With diffusion Monte Carlo on cohesion (with LDA's fixed nodes), we obtain for ZrSeS [P2₁/m] an atomisation energy per atom calculated with diffusion QMC of 5.484 eV per atom. Calculations on Zr₃PdN [Cmcm] with r2SCAN yield a C11 of 287 GPa, a C12 of 120 GPa, a C13 of 108 GPa, a C22 of 234 GPa, a C23 of 106 GPa and a C33 of 281 GPa. With r2SCAN, we obtain for WCr₂Al [Imm2] a N(EF) with SOC of 0.03 per eV per atom and a cohesive energy with SOC of 4.55 eV per atom. Calculations on a (110) slab of InBi₂Te [P4/mmm] with r2SCAN+rVV10 yield a work function of 4.28 eV. Calculations on the Mn_Ga defect in SrGa₂O₄ [P2₁/c] (site multiplicity 4, Wyckoff letter e, coordinates 0.22 0.56 0.37) with r2SCAN with HSE06 band edges (remark: further charges may be stable) yield a zero-phonon line for hole capture in charge state 0 of 2.55 eV, a Franck–Condon relaxation energy on hole trapping by the 0 charge state of 1.24 eV, a mean phonon energy Eph for capture of a hole by the 0 charge state of 68 meV, a lower limit of the Huang-Rhys parameter for hole capture at q = 0 of 18.4, a classical energy barrier for hole capture by multiphonon emission at charge 0 of 0.35 eV and a vertical emission energy for radiative hole capture by the 0 state of 1.31 eV. Calculations on PtTe₂F [C2/m] (T = 300 K) with r2SCAN+rVV10 yield a frequency at 50% cumulative lattice thermal conductivity of 49 cm⁻¹ and a frequency at 90% cumulative lattice thermal conductivity of 85 cm⁻¹. Calculations on PuI₄ [P1̄] with r2SCAN+rVV10 yield a calculated direct band gap of 0.32 eV and a calculated electronic band gap Eg with SOC included of 0.29 eV. With HSE06 + spin-orbit coupling, we obtain for electrons in Ge₄Se₃S [Pmn2₁] a maximum S²σ/τ at room temperature for abs(S) ≥ 100 μV/K of 14 ×10¹⁰ W/(m K² s). With r2SCAN, we obtain for Bi₄O₃(BO₃)₂ [P2₁/c] (T = 300 K) a lattice thermal conductivity along the a axis within a single 100 nm grain of 0.91 W m⁻¹ K⁻¹, a b-axis κph within one 100 nm crystallite of 0.96 W m⁻¹ K⁻¹ and a single-grain lattice thermal conductivity κl (c axis, 100 nm grain) of 0.87 W m⁻¹ K⁻¹. Calculations on Nb₃V₈Ru [R3m] with PET-MAD-S 1.6 (machine-learned potential) yield a polycrystalline shear modulus in the Voigt-Reuss-Hill approximation of 51.72 GPa, a modulus of elasticity (Hill average) of 139.8 GPa, a c11 of 224.7 GPa, a c12 of 118.2 GPa, a c13 of 126.5 GPa and a c33 of 218.2 GPa. Calculations on the I4̄2d MgGeAs₂(101)/I4̄2d AgInS₂(101) interface, fit 2 with r2SCAN+rVV10 with HSE06 band edges (remark: this method missed its lab check) yield a hole barrier from MgGeAs₂ into AgInS₂ of 0.68 eV and an electron barrier from AgInS₂ into MgGeAs₂ of 0.74 eV. Experiment gives unstrained KNbO3 (orthorhombic perovskite, Amm2) a highest zone-centre phonon of 600 cm⁻¹ (ceramic, 300 K, Raman). Calculations on KNbO₃ [Amm2] (applied [001]–[100] shear of +2.25%) with r2SCAN (remark: without LO-TO splitting) yield a highest-frequency Γ mode without LO–TO splitting of 608 cm⁻¹. With r2SCAN+rVV10, we obtain for C8H2Ni2O6 [R-3] an electric field gradient Vzz at Ni of 11.1 ×10²¹ V/m², a (Vxx − Vyy)/Vzz at the Ni site of 0.12, a magnitude of CQ(Ni) of 43.6 MHz, a highest nuclear quadrupole resonance frequency of nickel of 21.8 MHz, an electric field gradient Vzz at H of 2.88 ×10²¹ V/m² and a (Vxx − Vyy)/Vzz at the H site of 0.06. With r2SCAN, we obtain for BaPr₂ZnO₅ [I4/mcm] a Frohlich constant for electrons of 2.61, an e⁻ polaron binding energy of 150 meV, an electron polaron mass of 1.3 mₑ, a valence-band Fröhlich constant of 3.37, an Eb (hole polaron) of 197 meV and a m_pol (holes) of 3.2 mₑ. With r2SCAN, we obtain for Mg3In4Sn [C2/m] an enthalpy of formation of -0.08 eV per atom. Calculations on Li2ZnSnF6 [R3] with HSE06 yield a calculated direct band gap of 5.01 eV, a calculated electronic band gap Eg with SOC included of 4.54 eV and a calculated SOC-corrected minimum direct gap of 4.99 eV. Calculations on BaCu₄S₄ [P3̄m1] with r2SCANh yield an enthalpy of formation of -0.65 eV per atom. With rMS-RPBEl, we obtain for ScPS₄ [P1̄] (-2.25% isotropic strain within the (001) plane) (remark: doubtful) an orientationally averaged effective hole mass (harmonic average) of 1.211 mₑ. Calculations on Ba₃La₇Cr₇Ti₃O₃₀ [P1] with r2SCAN+U yield a 5p-projected electron count per Ba site in the occupied bands of 5.9, an occupied Ba 5p band centre relative to the VBM of -11.05 eV, a 5d-projected electron count per La site in the occupied bands of 1.1, an occupied La 5d band centre relative to the VBM of -3.47 eV, a 4f-projected electron count per La site in the occupied bands of 0.2 and an occupied La 4f band centre relative to the VBM of -2.50 eV. With HSE06, we obtain for Ag₃PSe₄ [Pmn2₁] (-3% isotropic strain within the (001) plane) (remark: doubtful: this method may have relaxed the cell to another structure than the given one) a calculated bandgap energy of 1.35 eV. With r2SCAN+rVV10, we obtain for La2IrAs2 [P63/mmc] a rigidity modulus of 35 GPa and a Young's modulus of elasticity of 95 GPa. With optB88-vdW, we obtain for a (110) slab of Ti₅Ru₄Rh [P4/mmm] (t_film = 4.3 Å) a work function of 4.12 eV. With HSE06, we obtain for MnHf(AsO₄)₂ [I4̄m2] a max abs(m) in Mn atomic spheres of 4.31 μ_B. With r2SCAN+U, we obtain for Mn₃GeO₆ [R3] a hull distance of 25 meV/atom and a calculated density of 5.33 g cm⁻³. With r2SCAN, we obtain for a (110) slab of LiO₃ [Imm2] (terminated by O over LiO, from the bulk band edges) a surface ionization potential (IP) of 6.38 eV. Calculations on Ba3Zr2Se7 [I4/mmm] with r2SCAN+rVV10 yield a bandgap pressure coefficient αP of -31.1 meV/GPa, a calculated volumetric deformation potential of the energy gap of 1.76 eV, a calculated dE_g^dir/d ln V of 2.21 eV and a bulk modulus (K) of 56.5 GPa. With LDA, we obtain for V₂NP [P6₃/mmc] a volume per atom of 10.4 Å3/atom. With PET-MAD-S 1.6 (machine-learned potential), we obtain for HfTa₂V₃C₆ [P4/mmm] a polycrystalline shear modulus in the Voigt-Reuss-Hill approximation of 152.3 GPa, a modulus of elasticity (Hill average) of 381.0 GPa, a c11 of 476.4 GPa, a c12 of 215.7 GPa, a c13 of 84.93 GPa and a c33 of 569.4 GPa. With rev-vdW-DF2, we obtain for a sheet of Sb2SSe2 (two layers, turned 180°, Se over Se) an adhesion energy between the two layers of 0.193 J/m2. Calculations on NaAlS2 [I-42d] with HSE06 yield a calculated direct band gap of 4.77 eV. With r2SCAN, we obtain for Na₃Mg₂US₆ [C2/m] an electron effective mass along b of 4.9 mₑ and an electron m* (∥ a) of 5.5 mₑ. With r2SCAN + spin-orbit coupling, we obtain for holes in La₃AgO₆ [P2/m] (remark: The undoped crystal's own electrons and holes change the coefficient by 10 μV/K or more up to 10¹⁸ per cm³ at 900 K, and the second set's often at heavier doping and lower temperature too. Those values hang on the gap, and on giving electrons and holes the same relaxation time. r2SCAN usually makes a gap too narrow. HSE06 gives these bands a gap of 2.47 eV) a thermoelectric power at 900 K and a carrier density of 1e+18 cm⁻³ of 771 μV/K, a thermoelectric power at 900 K and a carrier density of 1e+19 cm⁻³ of 615 μV/K, a thermoelectric power at 900 K and a carrier density of 1e+20 cm⁻³ of 418 μV/K and a thermoelectric power at 900 K and a carrier density of 1e+21 cm⁻³ of 226 μV/K.